{"formula": "half-Heusler MnNiSb", "xc": "vdW-DF2", "m_spin(Mn) [Bohr magnetons]": 3.70, "m_spin(Ni) [Bohr magnetons]": 0.25, "observed": "ordered moment 3.85 μB (for Mn, XMCD sum rules), ordered moment 0.19 μB (for Ni, at 15 K, by polarised neutron scattering)"}
{"formula": "Y8SbTe4Se3", "sg": "R-3m, No. 166", "xc": "r²SCAN+rVV10", "number of electrons in occupied 4d states per Y atom": 2.2, "number of electrons in occupied 5s states per Sb atom": 1.4, "band center ε_5s − EF of occupied Sb states [eV]": -10.28, "number of electrons in occupied 5p states per Sb atom": 3.8, "band center ε_5p − EF of occupied Sb states [eV]": -3.27, "number of electrons in occupied 5s states per Te atom": 1.6}
{"formula": "NaMo(SO4)2", "sg": "P-3, No. 147", "xc": "r²SCAN+U", "calculated Eg [eV]": 4.36}
{"formula": "TlPt2Se3", "sg": "P-3m1, No. 164", "case": "for T = 600 K", "xc": "r2SCAN", "κL along a in a single 100 nm grain [W/m·K]": 1.4, "intragrain lattice thermal conductivity along b for a grain size of 100 nm [W/m·K]": 1.4, "lattice thermal conductivity along the c axis within a single 100 nm grain [W/m·K]": 0.16}
{"formula": "cubic SrF2 (110) on top of cubic Ge (110), coincidence cell 2", "xc": "r²SCAN+rVV10", "work of separation W_sep [J/m²]": 0.517, "shortest film–substrate distance [Å]": 2.05, "interface dipole potential step ΔV [eV]": -2.99}
{"formula": "Ag2CdSiTe2Se2", "sg": "C2, No. 5", "case": "p-type transport", "xc": "HSE06 + spin-orbit coupling", "thermoelectric power at 900 K and a carrier density of 1e+18 cm⁻³ [μV K⁻¹]": 702, "thermoelectric power at 900 K and a carrier density of 1e+19 cm⁻³ [μV K⁻¹]": 508, "thermoelectric power at 900 K and a carrier density of 1e+20 cm⁻³ [μV K⁻¹]": 316, "thermoelectric power at 900 K and a carrier density of 1e+21 cm⁻³ [μV K⁻¹]": 142}
{"formula": "Hg2SeTe", "sg": "Pmmn, No. 59", "xc": "HSE06", "mean density of states in a window of roughly ±0.2 eV centred on EF [states/eV per atom]": 0.368}
{"formula": "CaScNi2Ge2", "sg": "P-3m1", "xc": "r2SCAN", "remark": "metallic, and in good metals electrons carry most of the heat", "B/G": 1.68, "compressional wave velocity [km/s]": 5.36, "shear sound velocity [km/s]": 3.09, "Debye sound velocity vD [km/s]": 3.43, "Debye temperature TD [K]": 394, "glass limit of κ_lat [W/m·K]": 0.96}
{"formula": "Mg8Al", "sg": "I4/mmm, No. 139", "xc": "r²SCAN+rVV10", "rigidity modulus [GPa]": 26, "Young's modulus (Y) [GPa]": 64}
{"formula": "Sr3CdPtO6", "sg": "R-3c, No. 167", "xc": "r2SCAN", "number of electrons in occupied 4d states per Cd atom": 9.9, "cadmium 4d band centre (filled states only, valence band top at zero) [eV]": -7.44, "number of electrons in occupied 5d states per Pt atom": 7.6, "platinum 5d band centre (filled states only, valence band top at zero) [eV]": -3.74, "number of electrons in occupied 2p states per O atom": 5.2, "oxygen 2p band centre (filled states only, valence band top at zero) [eV]": -2.64}
{"formula": "Al2SiSe", "sg": "I-42d, No. 122", "xc": "r2SCAN", "incompressibility [GPa]": 65}
{"formula": "HfZrC2", "sg": "P4/mmm, No. 123", "xc": "phonons alone in r²SCAN, at 300 K", "electron MFP at 300 K from r²SCAN [nm]": 21.8}
{"formula": "Cu2InAlSeS3(100) surface", "sg": "P1, No. 1", "case": "top layer S, then Al, from the bulk band edges", "xc": "HSE06", "surface EA [eV]": 4.23}
{"formula": "MoTe0.5S1.5", "sg": "P63/mmc, No. 194", "case": "random solid solution", "xc": "r²SCAN+rVV10", "ΔEf [eV/atom]": -0.80}
{"formula": "Mg2Pd5GaSi2", "sg": "P4/mbm, No. 127", "xc": "r2SCAN", "reflectivity (450 nm) [%]": 47, "reflectivity (550 nm) [%]": 58, "reflectivity (633 nm) [%]": 56, "reflectivity (650 nm) [%]": 57}
{"formula": "VNi5", "sg": "F-43m, No. 216", "xc": "LDA", "mean density of states in a window of roughly ±0.2 eV centred on EF [states/eV per atom]": 0.789}
{"formula": "Ba3Au4Ga4(100) surface", "sg": "Immm, No. 71", "case": "top layer Ba3Au4Ga4, then Ba3Au4Ga4", "xc": "r2SCAN", "isotropic surface stress f (tensile positive) [N/m]": 0.6}
{"formula": "Er3Ir4Ge13", "sg": "Pm-3n, No. 223", "xc": "r2SCAN", "DOS at the Fermi level [per eV per atom]": 0.33}
{"formula": "CaLa3Rh", "sg": "Pm-3m, No. 221", "xc": "r2SCAN", "real part of the dielectric function at 633 nm": -4.3, "Im(ε) at 633 nm": 14}
{"formula": "a-In2O3 in contact with single-layer MoS2", "xc": "r²SCAN with hybrid band edges", "remark": "a learned potential made the glass; this method failed its lab check", "CBM of In2O3 relative to MoS2 [eV]": -0.743, "VBM of MoS2 relative to In2O3 [eV]": 1.008}
{"formula": "HfSe2S", "sg": "P-1", "xc": "HSE06", "calculated Eg [eV]": 1.12}
{"formula": "TiNb12In3", "sg": "Pmmm, No. 47", "xc": "r2SCAN", "number of electrons in occupied 5p states per In atom": 2.3, "band center ε_5p − EF of occupied In states [eV]": -2.53}
{"formula": "TbMn2O5", "sg": "Pbam", "xc": "r²SCAN+U", "hole effective mass along [100] [m_0]": 4.3, "c-axis hole effective mass [m_0]": 4.3}
{"formula": "FeSbSe(010) surface", "sg": "P21/c, No. 14", "case": "6.0 Å thick", "xc": "PBEsol", "surface EA [eV]": 4.69}
{"formula": "K2CoO2", "sg": "P21/c, No. 14", "xc": "r²SCAN+U", "incompressibility [GPa]": 35}
{"formula": "OsSb", "sg": "P63/mmc", "case": "(10-10) surface", "xc": "r2SCAN", "workfunction [eV]": 4.86}
{"formula": "K2Mg2AsP", "sg": "P4mm, No. 99", "case": "point defect v_As", "xc": "r²SCAN+rVV10 with HSE06 band edges", "luminescence band width at 300 K for capture of an electron by the defect with charge +2 [eV]": 0.34}
{"formula": "chalcopyrite LiGaTe2", "case": "r2SCAN+rVV10 optimized structure", "xc": "CAM-B3LYP", "calculated Eg [eV]": 5.02, "observed": "band gap 2.31 eV (chalcopyrite)"}
{"formula": "SrZrPt2Zn2", "sg": "P-3m1, No. 164", "xc": "r2SCAN", "L* (CIELAB colour)": 80, "CIELAB a* (+ red, − green)": 0.00, "b* value": 9, "colour coordinate C* (CIELAB)": 9}
{"formula": "NaSr2PuO6", "sg": "P21/c", "case": "at 600 K", "xc": "r2SCAN", "heat-carrier mean free path (median) [nm]": 8.1, "v_median of heat-carrying phonons [km/s]": 2.4, "median τ of heat-carrying phonons [ps]": 3.4}
{"formula": "DyPtBi", "sg": "F-43m, No. 216", "xc": "r2SCAN", "rigidity modulus [GPa]": 47.0, "Young's modulus (Y) [GPa]": 122, "Poisson ratio": 0.30, "mass per unit volume [g/cm^3]": 12.6, "hydrostatic bulk modulus [GPa]": 99.8, "elastic anisotropy index Aᵁ": 0.00}
{"formula": "rhombohedral BaSiF6 (11-20) on top of rhombohedral InSe (0001)", "xc": "r²SCAN+rVV10 with HSE06 band edges", "VBM of BaSiF6 relative to InSe [eV]": -4.64, "CBM of BaSiF6 relative to InSe [eV]": 4.55}